Formula	Space group	Case	Functional	Remark	Result	measured
Sr2Ru4Si2AsP	Amm2, No. 38	-	MACE-MPA-0 (machine-learned potential)	without LO-TO splitting	highest-frequency Γ mode without LO–TO splitting 361 1/cm	-
K3MnCl7	P4/mbm	-	r2SCAN+U+rVV10	-	hole effective mass in the ab plane 5.5 m_e; mh* along c 13 m_e	-
TiPd8Cu2 intermetallic	C2/m, No. 12	-	r2SCAN	-	CIELAB lightness L* 86; CIE a* 2; b* (CIELAB color) 3; C* value in CIELAB color space 3	-
P6_422 TaSi2 (10-10) covered by P4_2/mnm IrO2 (110)	-	-	r2SCAN+rVV10	-	separation work 3.92 J/m²; shortest film–substrate distance 1.70 Å; contact potential difference Φ(IrO2) − Φ(TaSi2) 2.24 eV	-
Ba3Y2O5F2	I4/mmm	-	HSE06	-	ε∞ 3.25; index of refraction 1.80; refractive index anisotropy (Δn) 0.066; R (below Eg) 0.082; optical polarizability 22.3 Å³ per formula unit	-
La2PdAu2 intermetallic	C2/m, No. 12	-	r2SCAN	-	Fermi-level density of states 0.56 per eV per atom	-
ruthenium titanium molybdenum silicide (Ru2TiMoSi4)	Pm, No. 6	-	PBEsol	-	DOS within ~0.2 eV of EF 0.662 states/eV per atom; Hill-averaged shear modulus GH 79.54 GPa; VRH Young's modulus 211.5 GPa; VRH Poisson's ratio 0.330; longitudinal sound velocity vl (polycrystalline) 6.671 km/s; polycrystalline shear wave velocity 3.364 km/s	-
Lu3NbOs4 intermetallic	Im-3m, No. 229	-	r2SCAN+rVV10	-	density 16.48 g/cc; energy relative to competing phases 106 meV atom⁻¹; cohesion energy 7.14 eV/atom; density of states at the Fermi energy 0.54 per eV per atom	-
barium zinc phosphide (BaZnP2)	I4/mmm, No. 139	-	r2SCAN	-	zz component of the Ba electric-field-gradient tensor in its principal axis system -6.40 ×10²¹ V/m²; EFG asymmetry (Ba) 0.00; abs(CQ) for Ba 36.5 MHz; highest-frequency Ba NQR line 18.3 MHz; zz component of the Zn electric-field-gradient tensor in its principal axis system -0.85 ×10²¹ V/m²; EFG asymmetry (Zn) 0.00	-
Mg4Pt5Ga	P4/mmm	-	r2SCAN	-	mean atomic volume 15.3 A^3/atom	-
Cu2Ga2SeS3	C2, No. 5	-	HSE06	-	computed Eg 1.94 eV	CuGaS1.5Se0.5 (alloy, I-42d): band gap 2.29 eV (experimental value quoted from Samanta)
AgPuO(PO4)	C2/c, No. 15	-	r2SCAN+U	-	total magnetic moment per atom 0.50 Bohr magnetons per atom	-
In3GaN2SbP	Cm, No. 8	-	PBEsol	-	mean atomic volume 20.5 A^3/atom	-
Fd-3m MgSc2S4 (110) covered by R-3m Ge4As2Te7 (0001)	-	-	r2SCAN+rVV10	-	separation work 0.33 J/m²; shortest film–substrate distance 2.95 Å; interfacial dipole shift -0.16 eV	-
sodium cadmium titanium selenide (Na2CdTiSe4)	Pc, No. 7	(110) surface	r2SCAN+rVV10	-	surface energy per unit area 0.35 J/m²	-
Hf3Si2/Cd2SeTe (001) interface	-	-	r2SCAN	-	interface energy -0.0584 J/m²	-
Ba2AgGa7 intermetallic	P-4m2, No. 115	-	r2SCAN	metallic, and in good metals electrons carry most of the heat	B/G ratio 1.75; longitudinal speed of sound 3.85 km/s; vt 2.19 km/s; average sound speed v_avg 2.44 km/s; θ_Debye 257 K; minimum lattice thermal conductivity 0.57 W m-1 K-1	-
rock-salt RbCl	Fm-3m, No. 225	-	rev-vdW-DF2	-	elastic stiffness constant C33 43.1 GPa; elastic stiffness constant C44 4.6 GPa; elastic stiffness constant C66 4.6 GPa	C44 4.7 GPa (cubic, 298 K)
F-43m ZnTe (110) covered by P4_2/nmc HfO2 (100)	-	-	r2SCAN+rVV10	-	separation work 0.712 J/m²; shortest film–substrate distance 1.85 Å; interfacial dipole shift -1.66 eV	-
potassium sodium aluminum bromide (KNaAl2Br8)	R-3, No. 148	-	r2SCAN with spin–orbit coupling	-	valence-band spin splitting 0.00 meV; VB spin-splitting coefficient α 0.00 eV Å; CB spin splitting 0.00 meV; spin-splitting parameter α of the conduction band 0.00 eV Å	-
Ca2Cu4GaSi3	P-4m2	-	vdW-DF-cx	-	DOS within ~0.4 eV of EF 0.396 states/eV per atom	-
potassium iridium oxide (K3IrO5)	P3_121, No. 152	-	HSE06	-	computed Eg 2.20 eV	-
Zr2CuGa3	Fmmm	-	r2SCAN	-	Zr 4d PDOS at EF (states/eV/Zr atom) 0.69; Cu 3d PDOS at EF (states/eV/Cu atom) 0.13; Ga 4s PDOS at EF (states/eV/Ga atom) 0.010; Ga 4p PDOS at EF (states/eV/Ga atom) 0.14	-
ZnS1−xSex (x = 0.9375)/Ge interface (substrate: GaAs(110))	-	-	HSE06 with spin–orbit coupling	-	ΔEv (ZnS0.0625Se0.9375 relative to Ge) -1.577 eV; computed energy gap of ZnS0.0625Se0.9375 2.326 eV; computed energy gap of Ge 0.711 eV	-
HfZr2NiRh2Al3	Amm2, No. 38	-	r2SCAN	-	mean atomic volume 16.6 A^3/atom	-
chalcopyrite CuAlS2	I-42d	+1% biaxial strain in the (110) plane	r2SCAN	-	energy at which optical absorption first reaches 10 per micrometre 3.356 eV; reflectivity at 589 nm 20.86 %; refractive index at a wavelength of 589 nm 2.681; extinction coefficient k at 589 nm 0.001; refractive index at a wavelength of 193 nm 2.776; extinction coefficient k at 193 nm 1.014	unstrained CuAlS2 (chalcopyrite, I-42d): refractive index 2.4
BaPd4Sn2	I4/mcm	-	r2SCAN	-	zz component of the Ba electric-field-gradient tensor in its principal axis system 18.8 ×10²¹ V/m²; EFG asymmetry (Ba) 0.00; abs(CQ) for Ba 107 MHz; highest-frequency Ba NQR line 53.6 MHz; zz component of the Pd electric-field-gradient tensor in its principal axis system 5.58 ×10²¹ V/m²; EFG asymmetry (Pd) 1	-
bixbyite In2O3	Ia-3, No. 206	point defect v_O	HSE06	at or just beyond a band edge in HSE06	(+/0) donor level above the valence band 2.70 eV; (+/0) donor level below the conduction band -0.09 eV	-
potassium lithium cobalt chloride (KLiCoCl4)	P2_1/m, No. 11	-	r2SCAN+U+rVV10	-	energy above the ground-state hull 67 meV atom⁻¹; density 2.41 g/cc	-
LaAl intermetallic	Cmcm, No. 63	-	r2SCAN	-	elastic stiffness C11 119 GPa; elastic stiffness C12 35.1 GPa; elastic stiffness C13 28.5 GPa; elastic stiffness C22 117 GPa; elastic stiffness C23 21.9 GPa; elastic stiffness C33 92.9 GPa	-
Pd4NiCuSn2 intermetallic	Pmmm, No. 47	neutral point defect Pd_Sn, 32-atom cell, from the pure elements	r2SCAN+SOC	doubtful: it includes the strain energy of another functional's geometry	formation energy 0.84 eV	-
Ti2PS10	P2_12_12, No. 18	-	r2SCAN+rVV10	-	elastic stiffness C44 5.4 GPa; elastic stiffness C55 14.1 GPa; elastic stiffness C66 11.1 GPa	-